Al2 B2 Co1 Fe2 [Cmmm]
functional: r²SCAN
remark: metallic, and in good metals electrons carry most of the heat
ratio of bulk modulus to shear modulus: 1.45
vl: 7.97 km s⁻¹
transverse acoustic velocity: 4.78 km s⁻¹
mean sound speed: 5.29 km s⁻¹
Debye temperature: 734 K
minimum lattice contribution to the thermal conductivity: 2.1 W/(m·K)

Al1 Cu4 Ge3 Sr2 [C222], Pd substitutional on Cu (Pd(Cu)) (site 3 of 3), 1 in 12
functional: SOGGA
electronic density of states near the Fermi level (within about 0.4 eV): 0.423 states/eV per atom

Hf1 Pm2 Rb2 Te6 [C2/m]
functional: r2SCAN+rVV10 shifted to the HSE06 gap
remark: 4f levels left out
calculated excess of the optical onset over the energy gap: 0.71 eV
threshold energy for direct absorption of 10 per micrometer: 2.33 eV
coefficient of direct absorption for 589 nm light: 0.00 per μm
photovoltaic efficiency limit of a 0.5 μm film from direct optical transitions: 11.5 %

Cu3 Se2 Tl1 [C2/m]
functional: r2SCAN shifted to the HSE06 gap
long-wavelength index of refraction: 3.50
electronic contribution to the dielectric constant: 12.3
RI at 589 nm: 4.04
static electronic birefringence: 0.203
birefringence (λ = 589 nm): 0.359
threshold energy for direct absorption of 1 per micrometer: 1.09 eV

LiGaThCl6 [P-31c]
functional: r2SCAN+rVV10
occupation n_3p per Cl atom: 5.4
mean energy of the filled chlorine 3p states measured from the valence band edge: -2.58 eV

CaBi4O9 [P2/c], self-trapped electron
functional: r²SCAN
stabilisation energy of the self-trapped state: 0.45 eV
energy level below the conduction band minimum: 1.19 eV
strain energy of the distorted lattice: 0.74 eV

cadmium tin diphosphide chalcopyrite, +5.4% shear strain between [110] and [001]
functional: rSCAN
calculated smallest valence-to-conduction band gap at the same k-point: 0.611 eV
measured: unstrained CdSnP2 (I-42d): band gap 1.17 eV

La2PdTe3 [Pnma]
functional: r2SCAN+rVV10 shifted to the HSE06 gap
long-wavelength index of refraction: 3.57
electronic contribution to the dielectric constant: 12.8
RI at 589 nm: 4.10
static electronic birefringence: 0.218
birefringence (λ = 589 nm): 0.441
threshold energy for direct absorption of 1 per micrometer: 0.93 eV

Tl6Se2S [C2/m]
functional: r2SCAN+rVV10
energy above the hull (EAH): 3 meV atom⁻¹
atomization energy per atom: 2.93 eV atom⁻¹
volumetric mass density: 8.66 g cm⁻³
heat of formation with spin-orbit effects included: -0.353 eV atom⁻¹

K2Ni3S4 [Fmmm]
functional: HSE
calculated VBM–CBM gap: 2.15 eV

Hf3 O8 Sn1 [P2], vacancy on the Sn sublattice (V(Sn))
functional: r2SCAN with HSE06 band edges
unpaired-spin count for q = -3: 1
unpaired-spin count for q = -4: 0.00

Ag2 Cu1 [I4/mmm]
functional: r²SCAN
plasma frequency: 8.50 eV
√⟨v_F²⟩: 12.5 ×10⁵ m/s
ρ·λ: 8.79 ×10⁻¹⁶ Ω m²
lowest plasma frequency ωp: 8.43 eV
max. plasma freq.: 8.62 eV
resistivity–mean free path product along the best axis: 8.61 ×10⁻¹⁶ Ω m²

InHBrI [R3m]
functional: LDA
min. optical phonon freq. at Γ (imag. as negative): 26.34 1/cm

In2 Mg3 Se6 [R-3m]
functional: r2SCAN+rVV10
shallow-donor binding energy in the hydrogenic effective-mass approximation: 15.4 meV
donor Bohr radius: 37.1 angstrom
static relative permittivity εr screening a point charge: 12.6

Ir1 Mn3 Si1 [P2_13]
functional: r²SCAN
plasma frequency: 1.95 eV
√⟨v_F²⟩: 2.21 ×10⁵ m/s
ρ·λ: 31.4 ×10⁻¹⁶ Ω m²
current spin polarization: 10 %

WRuCoPt [Pmmm], on the lattice of WRuCoNi
functional: r2SCAN+rVV10
net magnetization: 0.24 μB/atom